- Ta2NiRh2 (space group Cmc21): r²SCAN unscreened intraband plasma energy 3.22 eV, minimum principal-axis bare plasma energy ħω_p,min 2.85 eV, lowest plasmon frequency 12.68 eV, solar absorptance of an opaque sample 47 %, T_vis of a 10 nm film 22 %, width of the energy range where the principal components of Re ε differ in sign 0.00 eV
- LiNbO2 (space group P63/mmc), at 600 K: r²SCAN median mean free path of heat-carrying phonons 8.1 nm, thermal-conductivity-weighted median phonon group velocity 4.4 km s⁻¹, median τ of heat-carrying phonons 1.8 ps
- Rb3V3O8 (space group P-3m1): r2SCAN+U band gap pressure coefficient -15.6 meV/GPa, computed bandgap volume deformation potential α_V 0.89 eV, computed direct band gap deformation potential ∂E_g,dir/∂ln V 0.85 eV, d ln M/d ln V 0.07, bulk modulus 56.9 GPa
- LaCo2B2 (space group I4/mmm), at 12 GPa: r²SCAN lattice parameter along the a axis 3.516 Å, c lattice constant 9.910 Å, ρ_calc 7.547 g/cm³, ⟨d_NN⟩ 2.156 Å, shortest bond length from Co to its first coordination sphere 1.952 Å, d_max from Co to its first coordination shell 1.952 Å; vs experimental value: LaCo2B2 (I4/mmm) at ambient pressure: a = 3.611, c = 10.205 Å (300 K, synchrotron powder XRD)
- Nd7ThB48 (space group Pm-3m): r2SCAN, from the Fermi surface average plasma frequency 5.26 eV
- orthorhombic MoP2 (010) deposited on polar orthorhombic ZrO2 (100): r2SCAN+rVV10 minimum distance across the interface d_min 1.63 Å, dipole potential step across the interface 1.01 eV
- Cs2HgMoCl6 (space group R-3m): r2SCAN+U+rVV10 net spin moment 0.00 Bohr magnetons per atom
- CaPbTe2 (space group P4/mmm): revTPSS average volume per atom 33.6 Å3/atom
- BaYInBr6 (space group P-31c): r2SCAN+rVV10 hull distance 73 meV/atom, E_coh 3.91 eV per atom, ρ_calc 3.96 g/cm³
- La4GePSe2 (space group P2/m): r2SCAN+rVV10 imaginary dielectric function ε_2 (interband only) at 0.5 eV 1.7, imaginary dielectric function ε_2 (interband only) at 0.75 eV 1.1, imaginary dielectric function ε_2 (interband only) at 1 eV 2.4, imaginary dielectric function ε_2 (interband only) at 1.25 eV 6.2, imaginary dielectric function ε_2 (interband only) at 1.5 eV 6.9, imaginary dielectric function ε_2 (interband only) at 2 eV 5.4
- Y2Cu3AuGe4 (space group P-4m2): r²SCAN unscreened intraband plasma energy 4.51 eV, minimum principal-axis bare plasma energy ħω_p,min 4.16 eV, lowest plasmon frequency 15.19 eV, −ε′/ε″ (633 nm) 0.05, solar absorptance of an opaque sample 40 %, T_vis of a 10 nm film 23 %
- V3O4F2 (space group P21): r2SCAN+U valence band effective density of states N_v at room temperature 5.2e+20 cm^-3, E(VB) − E(VB−1) in the spin channel of the valence-band maximum 0.14 eV, energy distance to the opposite-spin VBM 2.18 eV
- SrBiO3 (space group C2/c): HSE06 with spin–orbit coupling undoped Seebeck coefficient at 900 K -318 μV/K
- Ti2NiAl3 (space group P63/mmc): r²SCAN imaginary dielectric function ε_2 (interband only) at 0.5 eV 58, imaginary dielectric function ε_2 (interband only) at 0.75 eV 51, imaginary dielectric function ε_2 (interband only) at 1 eV 33, imaginary dielectric function ε_2 (interband only) at 1.25 eV 25, imaginary dielectric function ε_2 (interband only) at 1.5 eV 26, imaginary dielectric function ε_2 (interband only) at 2 eV 21
- Sr3Cu2Zn2Sb4 (space group P-3m1): r2SCAN+rVV10 density of states at the Fermi level with spin-orbit coupling 0.02 per eV per atom
- CsAl3S5 (space group P21/c): r2SCAN+rVV10 V_zz at the Cs nucleus 4.77 ×10²¹ V/m², η_Q(Cs) 0.63, Cs quadrupolar coupling constant C_Q (absolute value) 0.396 MHz, highest Cs NQR frequency 0.081 MHz
- Y3AsSe2 (space group P-3m1): r²SCAN absorption cross section per unit volume of a small sphere in water from 400 to 700 nm 15 μm²/μm³, absorption cross section per unit volume of a small sphere in water from 700 to 1350 nm 30 μm²/μm³
- CmHCl2 (space group R3m): r2SCAN+rVV10 Cm spin moment magnitude (with SOC) 6.07 μB
- GdRh3C (space group Pm-3m): PBEsol ρ(300 K) 22.0 micro-ohm cm; vs experimental value: resistivity = 180 μΩ cm (polycrystal, 295 K)
- beta-bismuth orthoniobate, V_O center, site 2i at 0.46 0.17 0.86: r2SCAN with HSE06 band edges charge-state transition level (0/2+) referenced to the VBM 2.83 eV, charge-state transition level (0/2+) under the CBM 1.01 eV
- Zr2Ir4Zn3 (space group C2/m): r²SCAN imaginary dielectric function ε_2 (interband only) at 0.5 eV 83, imaginary dielectric function ε_2 (interband only) at 0.75 eV 67, imaginary dielectric function ε_2 (interband only) at 1 eV 41, imaginary dielectric function ε_2 (interband only) at 1.25 eV 27, imaginary dielectric function ε_2 (interband only) at 1.5 eV 23, imaginary dielectric function ε_2 (interband only) at 2 eV 22
- InGa3S4Te2 (space group P1): r²SCAN reciprocal of the direction-averaged inverse hole effective mass 0.591 m₀, highest Γ-point phonon frequency of the simulation cell 381.6 cm-1, Ga2S2Te–In2S2Te mixing energy (Cc endmembers as reference) -3.546 meV/atom
- Ti4Zn5 (space group I4/mmm): r²SCAN d ln M/d ln V 4.04, bulk modulus 109 GPa
- I-42d AgAlS2(101) on C2/m Ga2O3(100): r2SCAN+rVV10 W_sep 0.764 J m-2, minimum distance across the interface d_min 1.82 Å, dipole potential step across the interface 1.20 eV
- CsCl-type ruthenium monosilicide, -3.6% uniaxial strain along [111], other dimensions held: PBEsol average DOS within approximately ±0.2 eV of the Fermi level 0.093 states/eV per atom, energy relative to the unstrained structure 22.26 meV/atom, σ_uniaxial (tensile > 0) -17.28 GPa
- Sr3Sb4S9 (space group Pna21): r2SCAN+rVV10 average volume per atom 25.0 Å3/atom; vs experimental value: volume = 25.43 Å³/atom (diffraction)
- RbNa5I6 (space group C2/m): r2SCAN+rVV10 hull distance 20 meV/atom, E_coh 2.76 eV per atom, ρ_calc 3.76 g/cm³, spin-orbit-corrected formation energy per atom -1.477 eV per atom
- Na6CeO5 (space group I4mm), at 300 K: r²SCAN κ_L 2.3 W/mK, phonon thermal conductivity of the isotopically pure crystal 2.3 W/mK, phonon thermal conductivity κ_ph in grains of size 100 nm 2.0 W/mK, lattice component of thermal diffusivity 0.91 mm²/s, C_V 2.56 MJ/(m³ K), anharmonic phonon line width in % of frequency (heat-capacity-weighted average) 6.5
- Co3S4 (space group Fd-3m): PBE+D3 (remark: D3 may have made this false) spin magnetic moment of Co 0.00 μB
- V2MoRu (space group F-43m): r²SCAN average volume per atom 13.9 Å3/atom
- Ta2Nb2Ru (space group I4/mmm), (110) slab, 6.8 Å film: r²SCAN work function Φ 4.49 eV
- RbKGeTeSe2 (space group C2/m): r2SCAN+rVV10 number of electrons in occupied 4p states per Rb atom 6.0, centre of gravity of the occupied Rb 4p states with respect to the top of the valence band -10.90 eV, number of electrons in occupied 3p states per K atom 6.0, centre of gravity of the occupied K 3p states with respect to the top of the valence band -13.88 eV, number of electrons in occupied 4s states per Ge atom 1.3, centre of gravity of the occupied Ge 4s states with respect to the top of the valence band -9.50 eV